Calculated properties

At the HSE06 level, trigonal Cs3TlMg2Br8 [P-3m1] shows a calculated band gap of 4.91 eV.
At the PBE0 level, rock-salt YbS [Fm-3m] shows a calculated band gap of 1.74 eV. In experiments on it, the band gap is 1.3 eV.
According to HSE06, trigonal Ba3ZrSnPbO9 [P3m1] has a calculated band gap of 3.33 eV.
According to GW (G0W0 from r2SCAN), the (11-20) facet of rhombohedral Ca2AsI [R-3m] (6.5 Å thick) has a calculated band gap of 2.29 eV.
According to vdW-DF, Hf2Ti3N5 [I4/mmm] has a calculated band gap of 0.00 eV.
According to PBEsol, tetragonal Sc5In4Ge [P4/mmm] (ε_biax = -3% in the (110) plane) has a calculated band gap of 0.00 eV.
According to r2SCAN0, orthorhombic Ga2AlN2P [Imm2] (ε_biax = +0.8% in the (001) plane) has a calculated band gap of 2.05 eV.
At the r2SCAN level, monoclinic HfO2 (+1% [001] uniaxial strain) shows a calculated band gap of 4.61 eV. Experimentally, unstrained HfO2 (monoclinic, P21/c) has a band gap of 5.8 eV.